crystal & symmetry & system & theory & remark & result & measured \\
\hline
orthorhombic La$_{4}$Cu$_{3}$In & Pmm2, no. 25 & - & r2SCAN meta-GGA & - & R(450 nm) 49 %; R(550 nm) 60 %; R(633 nm) 61 %; R(650 nm) 61 % & - \\
tetragonal Sr$_{3}$Cr$_{2}$O$_{6}$ & I4/mmm, no. 139 & - & r2SCAN+U & - & shear modulus G 69.8 GPa; Young's modulus E 177 GPa; negative ratio of transverse to axial strain 0.27; density 5.11 g/cm^3; bulk modulus 125 GPa; universal anisotropy index A^U 0.35 & - \\
trigonal Na$_{2}$BaMg(PO$_{4}$)$_{2}$ & P$\bar{3}$m1, no. 164 & - & r2SCAN meta-GGA & - & B/G 1.77; speed of longitudinal sound waves 6.40 km s⁻¹; transverse speed of sound 3.63 km s⁻¹; mean sound speed 4.04 km s⁻¹; Debye temperature 522 K; minimum lattice thermal conductivity 1.4 W/(m K) & - \\
tetragonal CsBrCl & I4/mmm, no. 139 & - & r2SCAN+rVV10 & - & average Cs Bader charge 0.86 e; average Br Bader charge -0.16 e; average Cl Bader charge -0.70 e & - \\
rhombohedral Ag$_{3}$Bi$_{3}$SnS$_{8}$ & R$\bar{3}$m, no. 166 & - & r2SCAN meta-GGA & without LO-TO splitting & ω$_{max}$(Γ) 269 1/cm & - \\
monoclinic La$_{6}$As$_{3}$P$_{2}$Te & C2/m, no. 12 & - & r2SCAN+rVV10 & - & DOS at E$_{F}$ 0.21 per eV per atom & - \\
Ni3Pd13 & Amm2 & - & r2SCAN meta-GGA & - & μ$_{0M}$ 0.37 T; Fermi-level spin polarization -57 % & - \\
P213 CoSi(111) on Pm-3m LaPd3(111) & - & - & r2SCAN+rVV10 & - & work of separation per unit area 3.71 J m⁻²; minimum atom–atom distance between film and substrate 2.42 Å; work function of CoSi minus that of LaPd$_{3}$ 1.48 eV & - \\
KAsSeO6 & P312 & - & SevenNet-0 (machine-learned potential) & - & V/N 14.1 A^3/atom & - \\
Co$_{0.746}$Pt$_{0.254}$ & Fm$\bar{3}$m, no. 225 & randomly mixed alloy & r2SCAN meta-GGA & - & formation energy per atom -0.03 eV per atom & - \\
monoclinic Li$_{2}$CoRh$_{2}$O$_{6}$ & C2/m, no. 12 & - & r2SCAN+U & - & V$_{zz}$ at the Li nucleus 0.064 ×10²¹ V/m²; asymmetry parameter η of the Li EFG tensor 0.06; unsigned quadrupole coupling constant (QCC) of Li 0.062 MHz; maximum lithium nuclear quadrupole resonance (NQR) frequency 0.031 MHz; V$_{zz}$ at the Co nucleus -2.97 ×10²¹ V/m²; asymmetry parameter η of the Co EFG tensor 0.08 & - \\
SnNb2O6 & C2/c & - & DFT (PBEsol) & - & V/N 12.8 A^3/atom & volume = 12.87 Å³/atom (diffraction) \\